Formula; Symmetry; Case; experimental value; Method; Remark; Result
K3O3N; I4cm, no. 108; -; -; DFT-PBE; -; "density ρ 2.11 g/cm3; energy relative to competing phases -11 meV/atom; E_coh 3.46 eV per atom"
TaScO4; I41md, no. 109; -; -; DFT-PBEsol; -; "high-frequency relative permittivity 5.27; lowest optical phonon frequency at Γ 92 cm⁻¹; highest phonon frequency at Γ with the non-analytical term correction 831 cm⁻¹; average polar-mode frequency ⟨ω⟩ 196 cm⁻¹"
Cs2GeSe4; C2/m, no. 12; -; -; r2SCAN+rVV10; without LO-TO splitting; highest-frequency Γ mode without LO–TO splitting 330 cm⁻¹
B3 BeS; -; -1.5% uniaxial strain along [111]; -; DFT-PBEsol; -; frequency of the lowest Γ-point optical mode (negative values denote imaginary frequencies) 582.6 cm⁻¹
Ta3Nb3BeSn2; P-62m; -; -; DFT-r2SCAN; -; "density ρ 10.91 g/cm3; energy relative to competing phases 28 meV/atom; E_coh 6.07 eV per atom; density of states at the Fermi level 0.38 per eV per atom"
BeRu2; I4/mmm, no. 139; -; -; DFT-r2SCAN; -; "density ρ 10.09 g/cm3; energy relative to competing phases 45 meV/atom; E_coh 5.66 eV per atom; density of states at the Fermi level 0.80 per eV per atom"
PbFeO2F; P4mm; -; -; r2SCAN+U; -; net magnetic moment μ 0.00 μB per atom
Ba2UTiO6; I4/mmm; -; -; r2SCAN+U; -; heat of formation -3.48 eV per atom
SrTe2Br; Cmcm, no. 63; -; -; r2SCAN+rVV10; -; cell volume per atom 31.5 Å³/atom
SnAlCuS4; P222, no. 16; -; -; HSEsol; -; calculated band gap 1.66 eV
Nb4Mn4GaSb3; P-43m; -; -; DFT-PBE; -; "density ρ 7.74 g/cm3; energy relative to competing phases 204 meV/atom; E_coh 4.54 eV per atom; density of states at the Fermi level 0.53 per eV per atom"
ordered Hg0.75Cd0.25Se; I-42m, no. 121; -; -; r2SCAN+rVV10; -; bulk modulus 51 GPa
RbOCN; Ima2, no. 46; -; -; DFT-HSE06; -; calculated Eg (direct) 6.37 eV
3R-WS2; -; -; WS2 (single layer, P63/mmc): hole mass = 0.39 m_e (monolayer, film, 300 K, parabolic fit of ARPES bands); r2SCAN+D4, averaged at 300 K; -; mean hole effective mass mh* 0.68 mₑ
GdLuO3; Cm; -; -; DFT-r2SCAN; the magnetic order is undecided; "maximum local magnetic moment 6.85 Bohr magnetons; magnetization 0.40 T; magnetic energy difference ΔE = E_other − EFM (lowest-energy other order) -2 meV per magnetic atom"
Cu3Ir2Os3; P-6m2, no. 187; -; -; DFT-r2SCAN; -; "density ρ 17.78 g/cm3; E_coh 6.25 eV per atom; density of states at the Fermi level 0.678 per eV per atom"
KMg4Sb3; R-3m; -; -; DFT-PBE; -; cell volume per atom 31.1 Å³/atom
ThAl2CaO6; Pmn21, no. 31; -; -; DFT-r2SCAN; -; "stabilisation energy of the self-trapped hole relative to the delocalised hole 0.52 eV; single-particle level of the hole polaron measured from the VBM 1.48 eV"
ReOsO6; P4/mmm, no. 123; -; -; DFT-r2SCAN; -; cell volume per atom 13.1 Å³/atom
Co3ScC; Cmcm, no. 63; -; -; DFT-r2SCAN; -; net magnetic moment μ 0.00 μB per atom
In2PdCa; Cmcm, no. 63; -; -; DFT-r2SCAN; -; cell volume per atom 22.7 Å³/atom
beta-Sn3N4; P63/m; C substituting for N (site 2 of 2), 1 in 16; -; MACE-MPA-0 (machine-learned potential); -; energy of substitution 1.98 eV
rock-salt CsCl; Fm-3m, no. 225; -; volume = 43.24 Å³/atom (diffraction); PBE+D3; -; cell volume per atom 45.1 Å³/atom
ZnK2Si; Cmcm, no. 63; -; -; DFT-HSE06; -; calculated Eg (direct) 1.07 eV